Computed values

We ran PBEsol+DMFT on the (10-10) surface of Hf3RhAu2Al3 [P-62m] (5.8 Å film) and found that its coefficient of the T-linear term in the electronic heat capacity is 17.073 mJ/(mol K²). When FeTi2Si2 [P4/mbm, no. 127] (+0.5% isotropic strain within the (100) plane) is calculated with PBEsol+DMFT, the coefficient of the T-linear term in the electronic heat capacity is 18.140 mJ/(mol K²). When Ti2GaSi2 [C2/m, no. 12] is calculated with PBEsol+DMFT, the coefficient of the T-linear term in the electronic heat capacity is 7.145 mJ/(mol K²). When CrB2 (P6/mmm) is measured, the Sommerfeld coefficient is 12.99 mJ/(mol K²) (at a low temperature, from the heat capacity, on a single crystal). When AlB2-type chromium diboride (CrB2) (+2.25% biaxial strain parallel to (11-20), zero out-of-plane strain) is calculated with PBEsol+DMFT, the coefficient of the T-linear term in the electronic heat capacity is 22.923 mJ/(mol K²). We ran PBEsol+DMFT on Pt2PdSi2 [P4/mbm, no. 127] and found that its coefficient of the T-linear term in the electronic heat capacity is 1.580 mJ/(mol K²). When Hf9Ta2NbO3 [P-3m1, no. 164] (under uniaxial strain of -2.25% in the [0001] direction) is calculated with PBEsol+DMFT, the coefficient of the T-linear term in the electronic heat capacity is 21.03 mJ/(mol K²). When Ta2NbAg6 [R-3m] is calculated with PBEsol+DMFT, the coefficient of the T-linear term in the electronic heat capacity is 6.147 mJ/(mol K²). We ran PBEsol+DMFT on Ti4O5 [I4/m] and found that its coefficient of the T-linear term in the electronic heat capacity is 12.249 mJ/(mol K²).